formula & symmetry & case & expt. & method & remark & result \\
\hline
AgCuAl & I4mm & (100) slab, t$_{film}$ = 7.8 Å & - & r²SCAN+D3(BJ) & - & DOS within ~0.2 eV of E$_{F}$ 0.298 states/eV per atom \\
dimolybdenum carbide (Mo$_{2}$C) & P$\bar{3}$m1 & - & - & LAK & - & atomic volume 12.9 Å³/atom \\
La$_{3}$Ta$_{2}$N$_{5}$S$_{2}$ & I4/mmm & - & - & r2SCAN meta-GGA & - & NN Ta–N separation 1.95 Å; NN La–N separation 2.68 Å; NN Ta–S separation 2.74 Å \\
MgZn2V3O8 & C2/m & - & - & r²SCAN+U & - & distance to the convex hull 0.0 meV/atom; theoretical density 4.93 g/cm³ \\
AgI3O8 & Pnc2 & interstitial Li, in equilibrium with the phases into which the crystal would decompose & - & r²SCAN with HSE06 band edges & further charges may be stable & defect formation energy at the valence band maximum (q = +1) -0.43 eV \\
MgNi$_{2}$O$_{3}$ & C2/m & - & - & optPBE-vdW & doubtful: it includes the strain energy of another functional's geometry & E − E(Immm ordering) -58.28 meV/atom \\
Ta3WMo4 & P4/mmm & - & - & r2SCAN meta-GGA & - & ratio of absorption cross-section to particle volume for a small sphere suspended in water at wavelengths of 400 to 700 nm 12 μm²/μm³; ratio of absorption cross-section to particle volume for a small sphere suspended in water at wavelengths of 700 to 1350 nm 4.2 μm²/μm³ \\
TlCuGaF$_{6}$ & C2 & - & - & r2SCAN meta-GGA & - & m$_{e}$* 31.00 m_0 \\
K4EuGe2Se6 & C2 & - & - & r²SCAN+rVV10 shifted to the HSE06 gap & - & theoretical energy difference ΔE (absorption onset minus band gap) 0.18 eV; direct absorption edge (α = 10 μm⁻¹) 2.97 eV; absorption coefficient at 589 nm from direct transitions 0.043 per μm; theoretical maximum power conversion efficiency of a 0.5 μm thick solar cell from direct absorption 14.8 % \\
Cd4SeS3 & R3m & - & CdSe0.25S0.75 (alloy, P63mc): refractive index 2.32 (film, transmission) & r²SCAN+rVV10 shifted to the HSE06 gap & - & n$_{∞}$ 2.35; ion-clamped dielectric constant 5.54; n(589 nm) 2.57; Δn (long-wavelength limit) 0.000; Δn at 589 nm 0.081; direct absorption edge (α = 1 μm⁻¹) 1.78 eV \\
BaBiSe$_{3}$ & P2$_{1}$2$_{1}$2$_{1}$ & - & - & r²SCANh & - & theoretical minimum direct band gap 1.83 eV; theoretical density 6.18 g/cm³; energy relative to competing phases -6 meV/atom \\
calcium pyroantimonate (Ca$_{2}$Sb$_{2}$O$_{7}$) & Imma & vacancy on the Sb sublattice (VSb), 4d site at (0.25, 0.25, 0.75) & - & r²SCAN with HSE06 band edges & - & ε(-1/-2) − E$_{v}$ 2.17 eV; E$_{c}$ − ε(-1/-2) 1.61 eV; ε(-4/-5) − E$_{v}$ 2.81 eV; E$_{c}$ − ε(-4/-5) 0.97 eV \\
La$_{2}$Ag$_{6}$Ga$_{3}$ & P$\bar{6}$2m & - & - & r2SCAN meta-GGA & - & intraband plasma frequency 3.55 eV; rms electron group velocity at E$_{F}$ 4.96 ×10⁵ m/s; ρ·λ 20.1 ×10⁻¹⁶ Ω m²; minimum unscreened plasma frequency 3.26 eV; largest principal plasma frequency 4.06 eV; product of resistivity and electron mean free path along the most favourable axis 15.1 ×10⁻¹⁶ Ω m² \\
LaCo$_{3}$Cr$_{4}$O$_{12}$ & Im$\bar{3}$ & - & - & r²SCAN+U shifted to the HSE06 gap & - & absorption coefficient at 589 nm from direct transitions 0.00 per μm; theoretical maximum power conversion efficiency of a 0.5 μm thick solar cell from direct absorption 16.0 % \\
AuNb$_{2}$S$_{4}$ & P3m1 & - & - & r²SCAN+rVV10 & - & mean Bader charge on gold atoms 0.23 e; mean Bader charge on niobium atoms 1.63 e; mean Bader charge on sulfur atoms -0.88 e \\
ordered SiSe$_{0.5}$S$_{1.5}$ & Cm & substitutional F on the S site (FS), 2a site (0.12, 0, 0.91), most favorable growth conditions for the defect & - & r²SCAN+rVV10 with HSE06 band edges & - & E$_{form}$ (E$_{F}$ at midgap) 1.77 eV \\